C2HN3 (Cmc2_1), at 600 K by DFT-r2SCAN → κL 49 W/m-K, thermal diffusivity α (lattice only) 10 mm²/s, heat capacity at constant volume (Cv) 4.74 MJ/(m³ K)
Gd4Te3Se4 (C2/m) by r2SCAN+rVV10 → me* along [10−1] 0.36 m0, me* along [101] 1.6 m0, electron effective mass along the b axis 2.3 m0
Sr2Cu (Fm-3m), on the lattice of Sr2Rh by DFT-PBEsol → average band velocity magnitude at EF 3.769 10⁵ m/s, ħω_p (directional average) 3.790 eV, orientation-averaged ρλ product 13.99 10⁻¹⁶ Ω m²
4H-SiC (P63mc), P on C's site next to interstitial C by DFT-HSE06 (remark: P_C–C_i(0) is lower with its parts further apart) → binding energy of the complex (neutral defects, positive = bound) 1.15 eV
PuIrSn (P-62m) by DFT-r2SCAN → shortest Ir–Sn bond length 2.77 Å, shortest Pu–Ir bond length 3.02 Å
C8H6ClI (P1) by r2SCAN+rVV10 → average atomic basin volume of carbon from Bader analysis 11.1 Å^3, average atomic basin volume of hydrogen from Bader analysis 6.3 Å^3, average atomic basin volume of iodine from Bader analysis 44.6 Å^3, average atomic basin volume of chlorine from Bader analysis 29.6 Å^3
Ti2NiPdGa2 (P-6m2), at 12 GPa by DFT-r2SCAN → atomic volume 13.4 Å³ per atom
NbFeSn (F-43m) by DFT-r2SCAN → imaginary dielectric function ε2 (interband only) at 0.5 eV 19, imaginary dielectric function ε2 (interband only) at 0.75 eV 9.7, imaginary dielectric function ε2 (interband only) at 1 eV 4.3, imaginary dielectric function ε2 (interband only) at 1.25 eV 8.1, imaginary dielectric function ε2 (interband only) at 1.5 eV 12, imaginary dielectric function ε2 (interband only) at 2 eV 21
ekanite (Ca2ThSi8O20), aluminum replacing silicon by DFT-HSE06 → (0/-) defect level above the top of the valence band 1.51 eV, (0/-) defect level below the bottom of the conduction band 5.28 eV
Cu3PS4 (I-42m) by DFT-r2SCAN → C11 121 GPa, C12 70.0 GPa, C13 74.1 GPa, C33 119 GPa, C44 51.7 GPa, C66 49.3 GPa
CuMoO4 (Cmcm) by DFT-HSE06 → calculated smallest direct band-gap energy Eg,dir 3.71 eV
RbAgMg2F6 (P4/mmm) by DFT-r2SCAN → shortest Mg–F bond length 1.94 Å, shortest Ag–F bond length 2.76 Å, shortest Rb–F bond length 2.82 Å
ZnSnAsP (I2_12_12_1), manganese replacing tin by r2SCAN with HSE06 band edges (remark: further charges may be stable) → unpaired electron number in the q = 0 state 3, unpaired electron number in the q = -1 state 4, unpaired electron number in the q = -2 state 5
RbAuI3 (C2/m) by r2SCAN + spin-orbit coupling (remark: The undoped crystal's own electrons and holes change the coefficient by 10 μV/K or more up to 10¹⁹ per cm³ at 600 K and up to 10²⁰ at 900 K, and the second set's often at heavier doping and lower temperature too. Those values, of which some even have their sign reversed, hang on the gap, and on giving electrons and holes the same relaxation time. r2SCAN usually makes a gap too narrow. HSE06 gives these bands a gap of 0.79 eV) → intrinsic conductivity normalised by the relaxation time τ at 300 K 0.00029 ×10¹⁸ per Ω m s, intrinsic conductivity normalised by the relaxation time τ at 600 K 0.095 ×10¹⁸ per Ω m s, intrinsic conductivity normalised by the relaxation time τ at 900 K 0.79 ×10¹⁸ per Ω m s
LaRuF7 (P2_1/c) by r2SCAN+rVV10 → calculated density 5.20 g/cc, formation energy with respect to competing phases 16 meV per atom, crystal binding energy relative to isolated atoms 4.99 eV atom⁻¹
YAgAuIn (F-43m) by DFT-r2SCAN → formation energy per atom -0.60 eV atom⁻¹
Ba2LaSnSe5 (Cmc2_1) by r2SCAN+rVV10 → calculated energy gap including spin-orbit interaction 0.00 eV
KPrTe2(0001) with a Ge2As2Te5(0001) overlayer by r2SCAN+rVV10 → ideal work of separation (W_sep) 0.22 J m-2, shortest nearest-neighbor distance across the interface 3.35 Å, interface dipole potential 1.71 eV
NaAlAsH (P6_3mc), on the lattice of NaAlPH by DFT-PBEsol → lowest ω_opt(Γ) (< 0 if imaginary) 65.34 cm-1
(010)-oriented Pb3SnSSe3 surface (Cm), 10.6 Å film by DFT-r2SCAN → γ_surf 0.36 J m-2
MnZrO3 (R-3) by DFT-HSE06 → calculated energy gap 4.49 eV
MgGeSe2 (P-3m1), electrons in the conduction band by HSE06 + spin-orbit coupling → thermoelectric power at 900 K and a carrier density of 1e+18 cm⁻³ -576 uV/K, thermoelectric power at 900 K and a carrier density of 1e+19 cm⁻³ -388 uV/K, thermoelectric power at 900 K and a carrier density of 1e+20 cm⁻³ -240 uV/K, thermoelectric power at 900 K and a carrier density of 1e+21 cm⁻³ -126 uV/K
Ba2Cu2NpS5 (C2/m) by DFT-r2SCAN → Np-projected spin moment magnitude from a calculation with spin-orbit coupling 2.82 μB
interface of InxAl1−xP (x = 0.4375) with GaAs1−xPx (x = 0.25) on a (001) GaAs substrate by HSE06 + spin-orbit coupling → VBM of In0.4375Al0.5625P relative to GaAs0.75P0.25 -0.733 eV, calculated energy gap of In0.4375Al0.5625P 2.177 eV, calculated energy gap of GaAs0.75P0.25 1.506 eV
Hf2Ni3AgAl2 (P3m1) by DFT-r2SCAN → imaginary dielectric function ε2 (interband only) at 3 eV 16, imaginary dielectric function ε2 (interband only) at 5 eV 9.7
α-Tb2S3, phosphorus replacing sulfur, site 4c at 0.12 0.25 0.94, in the growth that favours it most by r2SCAN with HSE06 band edges → formation energy at the VBM for charge state +1 0.08 eV, formation energy at the VBM for charge state 0 1.39 eV, formation energy at the VBM for charge state -1 2.35 eV
Ba2AgZn4Si3 (P-4m2) by DFT-r2SCAN → absorption cross section per unit volume of a small sphere in water from 400 to 700 nm 12 μm²/μm³, absorption cross section per unit volume of a small sphere in water from 700 to 1350 nm 5.6 μm²/μm³
Eu2ZnGe2OS6 (P-42_1m) by DFT (LDA) (remark: in its own antiferromagnetic order) → net magnetization 0.00 μ_B/atom
ordered Sc0.25Ga0.25Al0.5N (P-42m), +0.5% biaxial strain in the (001) plane by PET-MAD-S 1.6+D3(BJ) (machine-learned potential) → average κL at 300 K 82.67 W/m-K, lattice contribution to the thermal conductivity normal to the c axis at 300 K 83.74 W/m-K, κL,c(300 K) 80.53 W/m-K, average κL at 300 K (isotopically pure) 84.99 W/m-K
ZrSi2O6 (C2/c), nitrogen replacing oxygen, site 8f at 0.12 0.06 0.64, in the growth that favours it most by r2SCAN with HSE06 band edges → formation energy ΔEf with the Fermi level at the center of the bandgap 1.78 eV
Pb2(VO)3(SeO3)5 (Pnma) by PBE0 → unit-cell parameter a 17.294 Å, b lattice parameter 10.755 Å, lattice parameter c 9.098 Å; vs measured: a = 17.013, b = 10.71, c = 9.059 Å (293 K, diffraction, on the paper's own axes)
Sr2Ag(BO3)2 (C2/m), at 300 K by DFT-r2SCAN → 50% quantile of the κL-weighted phonon frequency distribution for a 100 nm grain size 73 cm-1, 90% quantile of the κL-weighted phonon frequency distribution for a 100 nm grain size 312 cm-1